compound, symmetry, system, theory, remark, result, experimental value
ordered Ba₀.₅Sr₀.₅AgTeF, P4mm, "Cl_F, 1 in every 8 substituted", HSE06, -, computed largest energy gap near the Fermi level 2.253 eV; computed electronic gap between occupied and empty levels 2.253 eV, -
Cd₆S₅Se, P1, -, HSE06, -, computed largest energy gap near the Fermi level 1.972 eV; computed electronic gap between occupied and empty levels 1.972 eV, -
Sr2CrNbO6, C2/m, "neutral O vacancy (5-fold site), 30-atom cell", HSE06, not the ground state, computed largest energy gap near the Fermi level 0.626 eV; computed electronic gap between occupied and empty levels 0.626 eV; net μ_spin per cell 9 Bohr magnetons; maximum atom-resolved spin moment 2.954 Bohr magnetons, undoped Sr2CrNbO6 (Fm-3m): band gap = 2.36 eV (diffuse reflectance)
PdCs₂Te₂, Pbam, "Ga_Pd, 1 in every 8 substituted", r2SCAN, -, computed largest energy gap near the Fermi level 1.199 eV; computed electronic gap between occupied and empty levels 0.000 eV, -